At the r²SCAN level, tetragonal WAl (space group P4/nmm, no. 129) shows a bulk modulus B of 200 GPa. According to r²SCAN, tetragonal Y$_5$NiIr$_4$ (space group P4/mmm, no. 123) has a bulk modulus B of 126 GPa. At the r²SCAN level, CaAgPO4 (space group Cmcm) shows a bulk modulus B of 103 GPa. At the r2SCAN+rVV10 level, hexagonal Tl$_2$O (space group P6$_3$/mmc, no. 194) shows a bulk modulus B of 31 GPa. According to r²SCAN, dhcp La (space group P63/mmc) has a bulk modulus B of 23 GPa. Experimentally, it has a bulk modulus of 24.3 GPa (300 K). At the r²SCAN level, CaTi2O5 (space group Pmmn) shows a bulk modulus B of 73 GPa. According to optPBE-vdW, tetragonal NaN$_3$ (space group I4/mcm, no. 140) has a bulk modulus B of 34 GPa. When NaN3 (C2/m) is measured, the bulk modulus is 17.56 GPa (equation of state). According to r²SCAN, tetragonal HfTi$_2$Ru$_3$ (space group P4/mmm, no. 123) has a bulk modulus B of 221 GPa. At the r²SCAN level, tetragonal Zr$_2$TiSi$_2$ (space group P4/mbm, no. 127) shows a bulk modulus B of 140 GPa. According to r²SCAN, rhombohedral Mg$_2$FeIrO$_6$ (space group R3, no. 146) has a bulk modulus B of 174 GPa. At the r²SCAN level, LaYNi2Ge4 (space group Amm2) shows a bulk modulus B of 105 GPa. According to r²SCAN, tetragonal MnFeRh$_4$Ga$_2$ (space group P4/mmm, no. 123) has a bulk modulus B of 210 GPa. According to r²SCAN, monoclinic BaGeV$_2$O$_8$ (space group C2/m, no. 12) has a bulk modulus B of 60 GPa. At the PET-MAD-S 1.6 (machine-learned potential) level, hexagonal Sn$_4$AlC$_2$Se (space group P-6m2, no. 187) shows a bulk modulus B of 67 GPa. According to r²SCAN, rhombohedral Sc$_8$Ge$_3$PTe$_4$ (space group R-3m, no. 166) has a bulk modulus B of 75 GPa. At the HSEsol level, orthorhombic Mg$_4$HgSe$_2$Te$_3$ (space group Imm2, no. 44) shows a bulk modulus B of 44 GPa.